DFT results

Au2BaTe2 (Pnma) | r2SCAN+rVV10 | calculated band gap 0.48 eV
Cd3Cl8Rb2 (C2/m) | HSE06 | calculated band gap 5.05 eV
RhScTe (P63mc) | r²SCAN | calculated band gap 0.41 eV
ZrS0.519Te1.481 (P-3m1), random alloy | HSE06 | calculated band gap 0.17 eV
ordered Ga0.25Al0.75N (P-43m), at a pressure of 20 GPa | PBEsol | calculated band gap 3.36 eV; vs experimental value: Ga0.25Al0.75N (alloy, wurtzite, P63mc): band gap 5.25 eV (film, 300 K, deep-UV photoluminescence)
alpha-SeSn, [100] axis strained by +1.6%, remaining dimensions unchanged | HSE06 | calculated band gap 1.04 eV; vs experimental value: unstrained SeSn (Pnma): band gap 0.9 eV (approximate)
ordered BeGe0.5Si0.5As2 (Pc) | HSE06 | calculated band gap 1.35 eV
K3PrTe6Tm2 (C2/m) | HSE06 (remark: 4f levels left out) | calculated band gap 1.92 eV
LiMnP3O9 (P212121) | r2SCAN+U | calculated band gap 4.77 eV
Al3ReSi2Zr3 (P-62m), [0001] axis strained by +3%, remaining dimensions unchanged | r2SCAN+SOC | calculated band gap 0.00 eV
AsGa2InSb2 (I-4m2) | HSE06 | calculated band gap 0.40 eV
CdIn2F4 (I4/mmm) | HSE06 | calculated band gap 1.79 eV
La8MgAl7O24 (Pm-3m) | r²SCAN | calculated band gap 0.00 eV
Au5Cu4, (001) film, about 7 Å thick, with lithium in place of the outermost gold | PBEsol | calculated band gap 0.00 eV
ordered In0.0625Ga0.9375As0.75P0.25 (R3m) | r2SCANh | calculated band gap 1.70 eV
Mg5Se4SnTe2 (P3m1) | r²SCAN | calculated band gap 1.26 eV